Calculated properties

According to DFT (r2SCAN), BaAgIn2Ge in Imm2 has a formation energy of -0.4 eV atom⁻¹. According to hybrid DFT (HSE06), the (110) surface of YZrZn2 in Fm-3m (7.2 Å film) has a N(E) within ~0.2 eV of EF of 0.802 states/eV per atom. According to DFT (r2SCAN), YCuZnGa2 in I-4m2 has a minimum Ga–Ga interatomic distance of 2.44 Å, a minimum copper–gallium bond distance d_min of 2.46 Å, a minimum zinc–gallium bond distance d_min of 2.46 Å and a minimum yttrium–gallium bond distance d_min of 3.15 Å. At the DFT (r2SCAN) level, La6CoIn2 in C2/m shows a formation energy of -0.4 eV atom⁻¹. According to DFT (r2SCAN), NdNi4B in P6/mmm has a formation energy of -0.4 eV atom⁻¹. At the DFT (r2SCAN) level, Li3Cl2At in Imm2 ((001) biaxial strain, ε = -1.2%) shows a static dielectric constant of 5. At the r2SCAN+rVV10 with HSE06 band edges level, the Se vacancy (VSe) in InAsSe3 in Cmc21 (position 4a, x/a = 0, y/b = 0.08, z/c = 0.34) (remark: further charges may be stable) shows a trap level Et − Ev (2+/0) of 0.82 eV, a trap depth Ec − Et (2+/0) of 0.40 eV, a trap level Et − Ev (0/2−) of 0.91 eV and a trap depth Ec − Et (0/2−) of 0.31 eV. According to DFT (r2SCAN), Bi3AuO6 in Cmc21 has an energy above the convex hull of 54 meV per atom, a cohesive energy per atom of 3.72 eV atom⁻¹, a crystal density of 9.40 g/cc and a formation enthalpy with spin-orbit coupling of -0.862 eV atom⁻¹. According to r2SCAN with HSE06 band edges, antisite Ta on the Mg sublattice (TaMg) in magnesium ditantalate in Pbcn (remark: further charges may be stable) has an unpaired electron number in the q = +3 state of 0.00, an unpaired electron number in the q = +2 state of 1, an unpaired electron number in the q = +1 state of 2 and an unpaired electron number in the q = -3 state of 2. According to DFT (r2SCAN), CaAgAu2 in Pmmn has a reflectivity for light of wavelength 450 nm of 69 %, a reflectivity for light of wavelength 550 nm of 77 %, a reflectivity for light of wavelength 633 nm of 78 % and a reflectivity for light of wavelength 650 nm of 79 %. At the DFT (r2SCAN) level, Mg4P2O in I4/mmm shows an energy above the convex hull of 94 meV per atom, a cohesive energy per atom of 3.69 eV atom⁻¹ and a crystal density of 2.68 g/cc. According to DFT (LDA), rock-salt vanadium(IV) carbide has a repulsive spin-fluctuation interaction strength μs of 0.21. According to hybrid DFT (HSE06), Hf replacing Y (HfY) in β-yttrium(III) fluoride has a trap level Et − Ev (+/0) of 7.92 eV, a trap depth Ec − Et (+/0) of 2.32 eV, a trap level Et − Ev (2−/3−) of 9.92 eV and a trap depth Ec − Et (2−/3−) of 0.33 eV. At the DFT (r2SCAN) level, Al5C3N in P63/mmc shows a crystal density of 3.08 g/cc, a decomposition energy ΔEd (compound minus competing phases) of 47 meV per atom and a cohesive energy per atom of 5.55 eV atom⁻¹. As measured, Al5C3N (P63mc) has a density of 3.039 g/cm³ (X-ray density, X-ray diffraction). According to r2SCAN+rVV10, Ra2Cu2NpSe5 in C2/m has an EFG Vzz (Ra) of -12.8 ×10²¹ V/m², an asymmetry parameter η of the Ra EFG tensor of 0.47, an EFG Vzz (Cu) of 1.60 ×10²¹ V/m², an asymmetry parameter η of the Cu EFG tensor of 0.34, an abs(CQ) for Cu of 8.49 MHz and a highest ν_NQR(Cu) of 4.32 MHz. At the r2SCAN+U level, K2Mn3(HPO3)4 in R-3m (remark: without LO-TO splitting) shows an ω_max(Γ) of 2500 1/cm. At the DFT (r2SCAN) level, SrCa2Zn2In2 in R-3m shows an EFG Vzz (In) of 3.69 ×10²¹ V/m², an asymmetry parameter η of the In EFG tensor of 0.00, an abs(CQ) for In of 68.8 MHz and a highest ν_NQR(In) of 11.5 MHz. At the HSE06+D3 level, ordered Ga0.5Al0.5Se0.5S0.5 in P3m1 shows an average volume per atom of 24 Å³/atom. At the the study of adsorption in HSE06+D4 (starting from r2SCAN+rVV10's structures) level, the (0001) facet of SrBi2Te4 in R-3m shows an energy of adsorption of CO from the D4-corrected HSE06 hybrid functional of -0.11 eV. At the r2SCAN+rVV10 level, Ba2CdAsP in Cmc21 shows an n-type DOS effective mass of 0.21 mₑ, an electron effective density of states (Nc) at room temperature of 2.5e+18 per cm³, an energy separation to the next conduction band of 0.64 eV, a hole effective mass of 0.50 mₑ, a mh* (DOS) of 0.58 mₑ and an effective density of states for holes at room temperature of 1.1e+19 per cm³. According to hybrid DFT (HSE06), Sr4Zr3O10 in Pbca has a calculated E_gap of 5.3 eV. According to optB88-vdW, SrAuBi in P63/mmc has an average volume per atom of 30 Å³/atom. In experiments on it, the volume is 28.80 Å³/atom (diffraction). At the DFT (r2SCAN) level, sodium thallide in P63/mmc shows a volume-normalised absorption cross-section of a small spherical particle in water over 400–700 nm of 17 μm²/μm³ and a volume-normalised absorption cross-section of a small spherical particle in water over 700–1350 nm of 3.5 μm²/μm³. At the r2SCAN+rVV10 shifted to the HSE06 gap level, CaYAgTeSe2 in Cmcm shows a calculated absorption onset relative to the band gap of 0.90 eV, a threshold energy for direct absorption of 10 per micrometer of 2.95 eV, a direct optical absorption coefficient α at λ = 589 nm of 0.86 per μm and a limiting efficiency of a 0.5-micrometre-thick solar cell based on the direct absorption spectrum of 16.3 %. According to DFT (r2SCAN), Cr3PtN in P-4m2 has a calculated band gap in the presence of spin-orbit coupling of 0.00 eV. At the MACE-MPA-0 (machine-learned potential) level, ordered HgS0.5Se0.25Te0.25 in Cm shows an isotropic shear modulus μ (Hill approximation) of 12.37 GPa, a Young's modulus E in the Hill approximation of 33.63 GPa, a ν_VRH of 0.359, a speed of sound (longitudinal, polycrystalline) of 2.778 km s⁻¹, a polycrystalline shear wave velocity of 1.303 km s⁻¹ and a Debye temperature from elastic wave velocities of 139.7 K. At the DFT (r2SCAN) level, Ta2Rh4Zn3 in C2/m shows a volume-normalised absorption cross-section of a small spherical particle in water over 400–700 nm of 10 μm²/μm³ and a volume-normalised absorption cross-section of a small spherical particle in water over 700–1350 nm of 4.1 μm²/μm³. At the PBE0 level, lanthanum copper oxysulfide in P4/nmm shows a calculated E_gap of 3.7 eV. As measured, it has a band gap of 3.1 eV (298 K). At the DFT (r2SCAN) level, the (11-20) surface of Y6Ni20P13 in P-6 (ending in Ni3P over Ni) shows an E_vac − EF of 4.4 eV. At the HSE06+SOC level, hole carriers in Y3WB7 in Cmcm shows a S at carrier concentration 1e+18 cm⁻³ and T = 300 K of -28 uV/K, a S at carrier concentration 1e+19 cm⁻³ and T = 300 K of -27 uV/K, a S at carrier concentration 1e+20 cm⁻³ and T = 300 K of -17 uV/K and a S at carrier concentration 1e+21 cm⁻³ and T = 300 K of 44 uV/K. According to r2SCAN with HSE06 band edges, O replacing P (OP) in B2AsP in P-4m2 has a 0–0 transition energy for electron capture starting from charge state +1 of 1.28 eV, a relaxation energy for electron capture in charge state +1 of 0.15 eV, an average vibrational quantum for electron capture by a centre of charge +1 of 58 meV, a Huang–Rhys factor (lower bound) for electron capture in the +1 charge state of 2.7, a classical barrier for nonradiative electron capture in the +1 charge state of 2.07 eV and a vertical emission energy for radiative electron capture by the +1 state of 1.12 eV. According to DFT (r2SCAN), Ca3Pt6SiB2 in R-3m has an asymmetry parameter η of the B EFG tensor of 0.00.